Calculated properties

Calculations on holes in SrNb2O3(PO4)2 [R-3m] with HSE06+SOC yield a Seebeck coefficient at 300 K (doping 1e+18 per cm³) of 750 μV/K, a Seebeck coefficient at 300 K (doping 1e+19 per cm³) of 551 μV/K, a Seebeck coefficient at 300 K (doping 1e+20 per cm³) of 353 μV/K and a Seebeck coefficient at 300 K (doping 1e+21 per cm³) of 154 μV/K.

Calculations on Sr2AlTiS5 [Cmc2_1, orthorhombic] with r2SCAN shifted to the HSE06 gap yield a refractive index at 589 nm (along a) of 2.40, a refractive index at 589 nm (along b) of 2.29 and a refractive index at 589 nm (along c) of 2.23.

With r²SCAN, we obtain for Ni11In5 [P2/m, monoclinic] a volume of 13.3 Å³ per atom.

Calculations on In5N2PAs2 [Cm, monoclinic] with r²SCAN (remark: without LO-TO splitting) yield a highest zone-center phonon of 506 cm⁻¹.

With r²SCAN, we obtain for alpha-CdSO4 a bulk modulus of 70 GPa.

Calculations on FeCO3 [C2/c] (at 600 K) with r2SCAN+U yield a lattice thermal conductivity (a) of 4.1 W/(m K), a lattice thermal conductivity (b) of 3.7 W/(m K) and a lattice thermal conductivity (c) of 3.7 W/(m K).

With r²SCAN, we obtain for CeCuAsH [P-3m1] an interband ε2 (0.5 eV) of 4.3, an interband ε2 (0.75 eV) of 7.8, an interband ε2 (1 eV) of 9.1, an interband ε2 (1.25 eV) of 8.7, an interband ε2 (1.5 eV) of 10 and an interband ε2 (2 eV) of 18.

Calculations on Bi2Te3 [P-3m1] (+1% biaxial strain in the (0001) plane) with GFN1-xTB (tight binding) yield a volume of 30.4 Å³ per atom. Measurements on unstrained Bi2Te3 (R-3m) find a volume of 33.95 Å³/atom (diffraction).

Calculations on Sr2Fe2Ge2N [C2/m] with r²SCAN yield a magnetic moment of 0.00 μB per atom.

Calculations on Ge (111) with a Gd3Si5 overlayer with r²SCAN yield an interface energy of -0.42 J/m².

With r²SCAN, we obtain for Sc6Cu5Si [Cmmm] a shear modulus of 47.7 GPa, a Young's modulus of 123 GPa, a Poisson ratio of 0.29, a density of 4.99 g/cm³, a hydrostatic bulk modulus of 95.6 GPa and a universal anisotropy index of 0.44.

With HSE12s, we obtain for a (110)-oriented surface of RuCoGa2 [Fm-3m, cubic] (film thickness 8.3 Å) a work function of 4.71 eV.

Calculations on electrons in La2H5 [I4_1/amd, tetragonal] with HSE06+SOC yield a highest power factor over relaxation time (300 K) of 0.47 ×10¹⁰ W/(m K² s), a highest power factor over relaxation time (600 K) of 1.9 ×10¹⁰ W/(m K² s) and a highest power factor over relaxation time (900 K) of 3.5 ×10¹⁰ W/(m K² s).

With r²SCAN, we obtain for Ti4NbN [C2/c, monoclinic] a reflectance (450 nm) of 50 %, a reflectance (550 nm) of 53 %, a reflectance (633 nm) of 54 % and a reflectance (650 nm) of 55 %.

With HSE, we obtain for InGa3Al2As6 [C2, monoclinic] a volume of 23.8 Å³ per atom.

Calculations on B4P2AsSb [R3m] (at 3 GPa) with GGA-PBEsol yield a volume of 13.3 Å³ per atom.